Calculated properties

According to r2SCAN meta-GGA, tetragonal LiSe2Y (I41/amd, No. 141) has a calculated density of 4.51 g/cm3 and a cohesive energy per atom of 4.63 eV atom⁻¹.
According to optB86b-vdW, tetragonal I9Rb2Sn3Tl (P4/mmm, No. 123) has an E_form of -0.7 eV atom⁻¹.
At the r2SCAN meta-GGA level, orthorhombic Bi2La2O12Ti3 (Imm2, No. 44) shows a calculated density of 7.03 g/cm3 and a cohesive energy per atom of 6.18 eV atom⁻¹.
According to DFT (PBEsol), InAl3P4 (I-42m) (remark: without LO-TO splitting) has an ω_max(Γ) of 443 cm^-1.
According to PET-OMat-S (machine-learned potential), tetragonal NRuW (P4/nmm, No. 129) has an atomic volume of 12 Å^3/atom.
At the r2SCAN+rVV10 level, orthorhombic AgCsKSb (Ama2, No. 40) shows a magnetic moment of 0.0 μB per atom.
According to r2SCAN meta-GGA, tetragonal Ge2Pt2Rb (I4/mmm, No. 139) has a calculated bandgap of 0.0 eV.
At the DFT (PBE) level, cubic AgMo3 (Pm-3m, No. 221) shows an average DOS within approximately ±0.2 eV of the Fermi level of 0.627 states/eV per atom, an average Fermi velocity of 6.156 10⁵ m/s, a modulus of rigidity (Hill average) of 88.54 GPa, an E_VRH of 234.5 GPa, a C11 of 275.9 GPa and a C12 of 196.2 GPa.
According to r2SCAN+rVV10, tetragonal Cs2CuF6 (I4/mmm, No. 139) has an E_form of -2.3 eV atom⁻¹.
According to HSE06 hybrid DFT, tetragonal CdFNaO (P4/nmm, No. 129) has a calculated bandgap of 1.8 eV.
According to MACE-MPA-0 (machine-learned potential), a sheet of InGaS2 (+1% biaxial strain in its plane) (remark: without LO-TO splitting) has an ω_max(Γ) of 293 cm^-1.
According to HSE06 hybrid DFT, hexagonal BaCFNaO3 (P-6m2, No. 187) has a calculated bandgap of 5.4 eV.
According to r2SCAN meta-GGA, Sr3Ir(CN)3 (P63/m) has a magnetic moment of 0.0 μB per atom.
At the DFT (PBEsol) level, the (11-20) surface of GaBAsSb (R3m) (7.7 Å film) shows a surface EA of 4.3 eV.
At the r2SCAN+rVV10 level, orthorhombic AsMgPSi (I212121, No. 24) shows an E_form of -0.5 eV atom⁻¹.
At the HSE06 hybrid DFT level, orthorhombic Cs2WS4 (cesium tetrathiotungstate) (Cmc21, No. 36) shows a calculated bandgap of 3.0 eV.
At the DFT (PBE) level, hexagonal B2Nb6Si (P-62m, No. 189) shows a calculated density of 7.48 g/cm3, a formation energy with respect to competing phases of 323 meV/atom, a cohesive energy per atom of 6.83 eV atom⁻¹ and a D(EF) of 0.84 per eV per atom.
Experiment gives SrS (Fm-3m) a band gap of 4.3 eV (rock salt, indirect). According to HSE06 hybrid DFT, rock-salt strontium monosulfide (Fm-3m, No. 225) has a calculated bandgap of 3.4 eV.
According to G₀W₀@r2SCAN (with r2SCAN's spin-orbit coupling added), double perovskite AlO6SbSr2 has a minimum vertical band gap from one-shot GW with spin-orbit coupling of 5.07 eV and a calculated energy difference between the lowest direct and fundamental quasiparticle gaps (G₀W₀ including spin–orbit coupling) of 0.00 eV.
Measurements on BrGaTe (phase not stated) find a density of 4.83 g/cm³. According to r2SCAN+rVV10, orthorhombic BrGaTe (Pnnm, No. 58) has a calculated density of 4.98 g/cm3 and a cohesive energy per atom of 3.01 eV atom⁻¹.
At the PBE+D3(BJ) level, a 2D slab of monoclinic SSeSn (P21/m, No. 11) (2-layer stack) shows a cleaving energy of 0.3 J m-2.
At the r2SCAN meta-GGA level, monoclinic AsBa2NZn (P21/m, No. 11) shows an E_form of -0.9 eV atom⁻¹.
According to r2SCAN+rVV10, tetragonal CaFeSi (P4/nmm, No. 129) has a calculated density of 3.61 g/cm3, a formation energy with respect to competing phases of 56 meV/atom, a cohesive energy per atom of 4.35 eV atom⁻¹ and a D(EF) of 0.10 per eV per atom.
When B6Ni12Sr (R-3m) is measured, the volume is 10.42 Å³/atom (diffraction). At the r2SCAN meta-GGA level, rhombohedral B6Ni12Sr (R-3m, No. 166) shows an atomic volume of 10 Å^3/atom.
According to r2SCAN meta-GGA, TiPtCu (I4mm) has a calculated density of 11.80 g/cm3, a formation energy with respect to competing phases of -18 meV/atom, a cohesive energy per atom of 5.44 eV atom⁻¹ and a D(EF) of 0.48 per eV per atom.
According to r2SCAN+D3(BJ), trigonal CdSSeZn (P3m1, No. 156) has an atomic volume of 23 Å^3/atom.
According to r2SCAN, from the optical spectrum, tetragonal AcBi2LiTe (P4/nmm, No. 129) (wavelength: 633, thickness: 10) has a ħω_p (Drude) of 5.54 eV.
At the DFT (PBE) level, beta1-trinickel silicide (+1.6% uniaxial strain parallel to [111]) shows an average Fermi velocity of 1.613 10⁵ m/s, a strain-induced change in total energy of 2.684 meV/atom and a stress along the uniaxial loading direction (positive for tension) of 4.923 GPa.
In the lab, PbS (Fm-3m) shows a band gap of 0.41 eV (bulk). At the HSE03 level, tetragonal PbS (lead sulphide) (P42/mmc, No. 131) shows a calculated bandgap of 0.0 eV.
According to DFT (PBE), tetragonal AlCr2Pt5 (P4/mmm, No. 123) has a calculated density of 15.36 g/cm3, a formation energy with respect to competing phases of 77 meV/atom, a cohesive energy per atom of 5.36 eV atom⁻¹ and a D(EF) of 0.68 per eV per atom.
According to DFT (PBEsol), tetragonal Cu3TaS4 (copper tantalum sulfide) (I-42m, No. 121) has a calculated density of 5.713 g/cm3, a mean nearest-neighbour distance of 2.270 angstrom, an a-axis lattice constant of 5.271 angstrom, a lattice constant c of 10.46 angstrom and an average nearest-neighbor distance at the 4-coordinate Ta site of 2.303 angstrom.
At the HSE06 hybrid DFT level, Ge2As2Se5 (P-3m1) shows a calculated bandgap of 0.7 eV.